Compound, Symmetry, Theory, Cell volume per atom [Å^3/atom], lab value
tetragonal Nb5Si3 (pentaniobium trisilicide), I4/mcm, DFT-r2SCAN, 16.1, volume 15.91 Å³/atom (diffraction)